Be2SeS (I-42d), (103) surface plane, terminated by half a plane of Be, with S beneath, from the bulk band edges | HSE | surface ionization energy: 6.88 eV
C20H12FeN8Pd (P-1), (001) surface, ending in C2N2 over FePd, from the bulk band edges | HSE | surface ionization energy: 6.52 eV
Ba2Ta6O15(TeO3)2 (C2/m), (001) surface plane, terminated by half a plane of O, with Ba beneath, from the bulk band edges | r²SCAN | surface ionization energy: 5.99 eV
MgCd2ZnSe4 (I-4), (102) surface plane, MgCd2ZnSe3-terminated, with Se beneath, from the bulk band edges | HSE | surface ionization energy: 6.46 eV
Sb2SeTe2 (P2/m), 2D sheet, 3-layer-thick film | HSE06+D3 | surface ionization energy: 5.09 eV
Li8TaNb7O24 (R3), (10-10) surface, ending in 4 O over Li4Nb4O4, from the bulk band edges | HSE | surface ionization energy: 8.46 eV
BaSrVF6 (P-31c), (10-10) surface plane, terminated by Sr (out of SrVF2), with 2 F, VF2 (out of SrVF2) and 2 F beneath, from the bulk band edges | r²SCAN+U | surface ionization energy: 2.20 eV
Sr2CuTeO6 (strontium copper tellurate) (I4/m), (001) surface plane, terminated by half a plane of Sr, with O beneath, from the bulk band edges | r²SCAN | surface ionization energy: 3.39 eV
KClO2 (potassium chlorite) (Cmcm), (113) surface plane | r²SCAN | surface ionization energy: 4.26 eV
K2In2B2P4O16(OH)2 (P-1), (120) surface plane, O-terminated, with O and O beneath, from the bulk band edges | r²SCAN | surface ionization energy: 8.36 eV
VS (vanadium monosulfide) (P63/mmc), (11-20) surface plane, S-terminated, with V beneath, from the bulk band edges | HSE | surface ionization energy: 5.68 eV
Sr4SnO6 (R-3c), (11-20) surface, ending in 2 Sr over 2 O, from the bulk band edges | HSE | surface ionization energy: 5.00 eV
BaN6 (P21/m), (010) surface, 6.5 Å film | MS1 | surface ionization energy: 5.17 eV
MgZnSe2 (I-42d), (110) surface plane | r²SCAN | surface ionization energy: 6.25 eV
SrTiO3 (STO) (Imma), (121) surface plane, O-terminated, with SrTiO beneath, from the bulk band edges | HSE | surface ionization energy: 7.13 eV [experiment: SrTiO3 (cubic perovskite, Pm-3m): surface ionisation energy = 7.5 eV ((001) face, photoelectron spectroscopy)]
Cu2Al2Se3S (C2), (001) surface, ending in Se over Al, from the bulk band edges | HSE | surface ionization energy: 6.07 eV